Simulation summary

At the r2SCAN with HSE06 band edges level, fluorine at the oxygen position in gamma-tantalum oxynitride (site 4i at 0.14 0 0.51, in the growth that favours it most) (remark: further charges may be stable) shows a formation energy with Fermi level at valence band top (charge +1) of -2.52 eV and a formation energy with Fermi level at valence band top (charge 0) of 0.84 eV.
At the HSE06 level, PtRu5 (P-62m, #189) shows an elastic constant C33 of 728.8 GPa, an elastic constant C44 of 152.7 GPa, a Poisson's ratio (Hill average) of 0.267, a longitudinal speed of sound in a polycrystal of 6.534 km/s, a transverse speed of sound in a polycrystal of 3.683 km/s and an elastic Debye temperature of 512.6 K.
At the HSE06 level, the (010) surface of Cs2PdSb2 (Cmcm) (ending in Cs over CsSb2, from the bulk band edges) shows a surface ionization energy of 2.64 eV.
According to r2SCAN, Gd2Mg2O5 (P-3m1) has a largest atomic moment of 6.82 μB, a magnetisation of 0.00 T and a lead of parallel spins over the best other order of -5 meV per magnetic atom.
According to PBEsol, PbGe2Si2 (R3m) has a volume of 24.7 Å³ per atom.
At the r2SCAN level, CrCuS4Zr (Imma, #74) shows an electron density of states mass of 0.29 m_e, an effective density of conduction states at 300 K of 3.9e+18 per cm³, a distance to the next conduction band of its spin of 0.18 eV, a hole mass of 0.81 m_e, a hole density of states mass of 1.3 m_e and an effective density of valence states at 300 K of 3.5e+19 per cm³.
At the r2SCAN level, Mo2FeNi6 (C2/m) shows a mean Bader basin volume (Mo) of 13.2 Å³, a mean Bader basin volume (Fe) of 10.7 Å³ and a mean Bader basin volume (Ni) of 11.3 Å³.
At the r2SCAN level, NbCo2Ga (I4/mmm) shows a volume of 13.0 Å³ per atom. When NbCo2Ga (Fm-3m) is measured, the volume is 13.17 Å³/atom (diffraction).
At the PBEsol level, SrUO4 (Pbcm) shows a volume of 14.7 Å³ per atom.
At the r2SCAN level, Ir3Zn4 (P63/m, #176) shows a volume of 13.9 Å³ per atom.
According to r2SCAN, B7CoHf3 (Cmcm, #63) has a plasma frequency of 3.25 eV, a rms Fermi velocity of 3.80 ×10⁵ m/s, a resistivity times mean free path of 19.0 ×10⁻¹⁶ Ω m², a lowest plasma frequency of 2.98 eV, a highest plasma frequency of 3.69 eV and a resistivity times mean free path along best axis of 15.5 ×10⁻¹⁶ Ω m².
According to r2SCAN with spin–orbit coupling, electron carriers in wurtz-stannite Ag2CdS4Si has a Seebeck coefficient at 900 K (doping 1e+18 per cm³) of -449 μV/K, a Seebeck coefficient at 900 K (doping 1e+19 per cm³) of -256 μV/K and a Seebeck coefficient at 900 K (doping 1e+20 per cm³) of -99 μV/K.